Calculated properties

We ran r2SCAN + spin-orbit coupling on Bi2RaF8 (#12) and found that its r2SCAN gap with SOC is 4.05 eV.

We ran r2SCAN + spin-orbit coupling on Ca3SrGe2 (#26) and found that its r2SCAN gap with SOC is 0.69 eV.

We ran r2SCAN + spin-orbit coupling on PaInLi2Br8 (#10) and found that its r2SCAN gap with SOC is 0.33 eV.

When C4H8Cl2GeO2 (C2/c) is calculated with r2SCAN + spin-orbit coupling, the r2SCAN gap with SOC is 4.41 eV.

When Na4NpO4(OH)3·2H2O (#2) is calculated with r2SCAN + spin-orbit coupling, the r2SCAN gap with SOC is 1.46 eV.

When AgCuSe (Cm) is calculated with r2SCAN + spin-orbit coupling, the r2SCAN gap with SOC is 0.41 eV.

When perite BiPbO2Cl is calculated with r2SCAN + spin-orbit coupling, the r2SCAN gap with SOC is 2.38 eV. As measured, it has an optical gap of 2.45 eV (at an unstated temperature, by diffuse reflectance, on a powder).

We ran r2SCAN + spin-orbit coupling on C10H20Cl2N4Pd (#14) and found that its r2SCAN gap with SOC is 2.31 eV.

When lead diphosphate (#2) is calculated with r2SCAN + spin-orbit coupling, the r2SCAN gap with SOC is 3.93 eV.

When Sr7H12Cl2 (#174) is calculated with r2SCAN + spin-orbit coupling, the r2SCAN gap with SOC is 4.40 eV.

When barium chloride hydroxide (#62) is calculated with r2SCAN + spin-orbit coupling, the r2SCAN gap with SOC is 5.63 eV.

When TaAg7S6 (#8) is calculated with r2SCAN + spin-orbit coupling, the r2SCAN gap with SOC is 1.04 eV.

We ran r2SCAN + spin-orbit coupling on Ra2La2MgTi3O12 (R-3m) and found that its r2SCAN gap with SOC is 2.71 eV.

We ran r2SCAN + spin-orbit coupling on C16H18N4S2 (P21/c) and found that its r2SCAN gap with SOC is 2.15 eV.

When Na3MgCO7P (#11) is calculated with r2SCAN + spin-orbit coupling, the r2SCAN gap with SOC is 5.35 eV.

When Al2TlCsCl8 (#148) is calculated with r2SCAN + spin-orbit coupling, the r2SCAN gap with SOC is 4.91 eV.